Calculated properties

| Crystal | Symmetry | System | lab value | Theory | Volume [Å3/atom] |
|---|---|---|---|---|---|
| cubic double perovskite Pb2MgWO6 | - | - | Pb2MgWO6 (Pnma): volume = 12.90 Å³/atom (diffraction) | vdW-DF2 | 14 |
| HfWCo | Fmmm | - | - | MACE-MPA-0 (machine-learned potential) | 16 |
| perovskite KMgF3 | - | at 3 gigapascals | KMgF3 (Pm-3m) at ambient pressure: volume = 12.70 Å³/atom (diffraction) | DFT-PBE | 13 |
| Sc2AlC2 | I4/mmm | - | - | PET-OMAD-S (machine-learned potential) | 14 |
| LiCdI3 | R3m | spin polarisation off | - | r²SCAN+rVV10 | 34 |
| EuPt2Sb2 | P4/nmm | - | - | DFT-r2SCAN | 23 |
| MgV2O6 | I4/mmm | - | MgV2O6 (C2/m): volume = 11.28 Å³/atom (diffraction) | r²SCAN+U | 28 |
| CsCl-type MgRh | Pm-3m | - | volume = 14.88 Å³/atom (diffraction) | PET-OMAD-S (machine-learned potential) | 15 |
| LiAl3 | I4/mmm | - | - | DFT-r2SCAN | 16 |
| AcBeSnH | P3m1 | - | - | DFT-r2SCAN | 20 |
| Ba2Fe3AgO6 | Fmmm | - | - | PBE+U | 16 |
| PbTe | P-6m2 | - | PbTe (Fm-3m): volume = 33.36 Å³/atom (120 K, diffraction) | DFT-PBEsol | 34 |
| HfPtSi | F-43m | - | HfPtSi (Pnma): volume = 15.91 Å³/atom (diffraction) | DFT (LDA) | 18 |
| V5OsSi2 | P-4m2 | - | - | DFT-r2SCAN | 13 |
| TlI | P63/mmc | - | TlI (Pm-3m): volume = 36.99 Å³/atom (diffraction) | r²SCAN+rVV10 | 42 |
| PbTiO3 | Cmcm | - | PbTiO3 (P4mm): volume = 12.62 Å³/atom (298 K, diffraction) | DFT-HSE06 | 15 |